Calculated properties

We ran DFT-PBEsol on monoclinic LiCrS$_2$ [#12] (pressure: 6 GPa) and found that its unit cell dimension a is 5.687 angstrom, its unit-cell parameter b is 3.381 angstrom, its unit cell dimension c is 5.798 angstrom, its crystallographic density D$_x$ is 3.666 g/cc, its avg. NN distance r$_{NN}$ is 2.375 angstrom and its shortest center-to-vertex distance in the Li coordination polyhedron is 2.458 angstrom. Experiment gives LiCrS2 (ordered NiAs type, P-3m1) at ambient pressure a density of 3.26 g/cm³ (X-ray density, X-ray diffraction).
When tetragonal Ru$_3$PtNiAl$_5$ [#99] is calculated with SevenNet-l3i5 (machine-learned potential), the ΔE$_f$ is -0.8 eV/atom.
When monoclinic Ru$_3$CoCu$_6$Al$_2$ [#8] (under uniaxial strain of +3% in the [010] direction) is calculated with DFT-HSE06, the computed band gap is 0.0 eV.
When interstitial Ga in InGa7N8 [Cm] is calculated with r²SCAN with HSE06 band edges, the zero-phonon line for hole capture in charge state +2 is 2.10 eV, the reorganisation energy λ for hole capture by a centre of charge +2 is 0.63 eV, the mean phonon energy ħω for hole capture at q = +2 is 63 meV, the Huang–Rhys factor (lower bound) for hole capture in the +2 charge state is 10.0, the classical NMP hole-capture barrier (initial charge state +2) is 0.85 eV and the PL band maximum ħω_max for radiative capture of a VBM hole in charge state +2 is 1.47 eV.
We ran DFT-r2SCAN on tetragonal AgGa$_{14}$Al [#123] and found that its mean ε2 over 800–2500 nm (interband only, no Drude term) is 106.
We ran DFT-r2SCAN on tetragonal Sr$_5$InGa$_2$ [#140] and found that its ΔE$_f$ is -0.4 eV/atom.
We ran r²SCAN+U on Sr3YFeO6 [R-3c] (at 300 K) and found that its median mean free path Λ of thermal energy carriers is 24 nm, its median velocity of the phonons responsible for heat conduction is 3.2 km/s and its median relaxation time τ of the heat carriers is 6.6 ps.
When monoclinic CuAuSe$_4$ [#13] is calculated with DFT-r2SCAN, the cell volume per atom is 22 A^3/atom. As measured, CuAuSe4 (P21/m) has a volume of 21.67 Å³/atom (diffraction).
When a Si dopant on a P site (SiP) in cubic Mg$_3$P$_2$ [#206] (Wyckoff position 8a at (0, 0, 0), chemical potentials most favourable to the defect) is calculated with r²SCAN with HSE06 band edges, the defect formation energy of the +3 charge state for E$_F$ at the valence band edge is 0.10 eV, the defect formation energy of the 0 charge state for E$_F$ at the valence band edge is 1.62 eV and the defect formation energy of the -1 charge state for E$_F$ at the valence band edge is 2.62 eV.
We ran r²SCAN with HSE06 band edges on a Li interstitial (Li$_\text{i}$) in beta-BeO (growth conditions giving the lowest defect formation energy) and found that its defect formation energy of the +1 charge state for E$_F$ at the valence band edge is -3.13 eV and its defect formation energy of the 0 charge state for E$_F$ at the valence band edge is 4.65 eV.
We ran DFT-r2SCAN on tetragonal WPt$_2$Al [#123] and found that its lowest ω$_{opt}$(Γ) (< 0 if imaginary) is 77.61 cm⁻¹.
When hematite (Fe$_2$O$_3$) is calculated with r²SCAN, at 300 K with vibrations, the equilibrium volume at 300 K (r2SCAN + phonons) is 10.08 A^3/atom. In experiments on Fe2O3 (R-3c), the volume is 10.06 Å³/atom (diffraction).
We ran DFT-r2SCAN on tetragonal Pd$_9$PtCu$_2$ [#123] and found that its elastic tensor component C$_{11}$ is 223 GPa, its elastic tensor component C$_{12}$ is 165 GPa, its elastic tensor component C$_{13}$ is 165 GPa, its elastic tensor component C$_{33}$ is 226 GPa, its elastic tensor component C$_{44}$ is 80.7 GPa and its elastic tensor component C$_{66}$ is 84.6 GPa.
When monoclinic Ca$_2$Ir$_2$Sn [#15] is calculated with DFT-r2SCAN, the elastic tensor component C$_{44}$ is 33.4 GPa, the elastic tensor component C$_{55}$ is 42.7 GPa, the elastic tensor component C$_{66}$ is 47.5 GPa, the elastic tensor component C$_{15}$ is -28.4 GPa, the elastic tensor component C$_{25}$ is -3.3 GPa and the elastic tensor component C$_{35}$ is -10.6 GPa.
When monoclinic YTi$_2$O$_5$ [#9] is calculated with r²SCAN+U, the crystallographic density D$_x$ is 4.55 g/cc and the E$_{hull}$ (compound itself excluded from the hull) is 96 meV/atom.
We ran DFT-r2SCAN on tetragonal MnPd$_5$As [#123] and found that its magnetic moment is 0.7 μ_B/atom.
We ran DFT-r2SCAN on Cu4PtO5 [P2/m] and found that its elastic tensor component C$_{46}$ is -9.9 GPa.
We ran DFT-r2SCAN on orthorhombic Pt$_2$Al [#62] (for T = 300 K) (remark: metallic, and in good metals electrons carry most of the heat; the lattice part leaves out scattering by electrons, so may be too high) and found that its lattice thermal conductivity (κ$_l$) along [100] is 2.6 W/m-K, its b-direction phonon thermal conductivity k$_{ph}$ is 2.7 W/m-K and its κ$_{lat}$ (c axis) is 2.0 W/m-K.
We ran DFT-r2SCAN on InGaSnF6 [P3m1] (remark: signs depend on the cell's orientation) and found that its nonlinear optical coefficient d$_{22}$ is 1.30 pm/V, its nonlinear optical coefficient d$_{31}$ is 0.75 pm/V and its nonlinear optical coefficient d$_{33}$ is -0.60 pm/V.
We ran DFT-r2SCAN on orthorhombic Mg$_2$Pt$_2$Sn [#71] and found that its unscreened free-electron (Drude) plasma energy is 6.37 eV, its smallest principal Drude plasma energy ħω_p is 4.79 eV, its lowest plasmon energy is 15.26 eV, its plasmonic quality factor −ε$_1$/ε$_2$ at 633 nm is 0.50 and its solar absorptance at zero transmittance is 39 %.
We ran HSE06 + spin-orbit coupling on holes in the valence band of triclinic ordered Ga$_{1.5}$Al$_{0.5}$O$_3$ [#2] and found that its S at carrier concentration 1e+18 cm⁻³ and T = 300 K is 738 uV/K, its S at carrier concentration 1e+19 cm⁻³ and T = 300 K is 539 uV/K, its S at carrier concentration 1e+20 cm⁻³ and T = 300 K is 342 uV/K and its S at carrier concentration 1e+21 cm⁻³ and T = 300 K is 150 uV/K.
We ran DFT (LDA) on cubic TiAuAl [#216] and found that its cell volume per atom is 18 A^3/atom.
When a Be vacancy (VBe) in monoclinic Be$_2$Ge$_2$AsP$_3$ [#5] is calculated with DD-RSH-CAM, the (+/2+) thermodynamic transition level above the valence band edge is 0.34 eV and the (+/2+) thermodynamic transition level below the conduction band edge is 1.19 eV.
When tetragonal SrRu$_2$BP [#107] is calculated with DFT-r2SCAN, the Drude plasma energy ħΩ_p is 2.65 eV, the root-mean-square Fermi velocity is 4.67 ×10⁵ m/s, the product of resistivity and mean free path is 34.0 ×10⁻¹⁶ Ω m², the ω$_p$,min is 1.56 eV, the maximum Drude plasma frequency is 3.05 eV and the electrical resistivity times electron mean free path (ρ·λ) for transport along the best axis is 26.3 ×10⁻¹⁶ Ω m².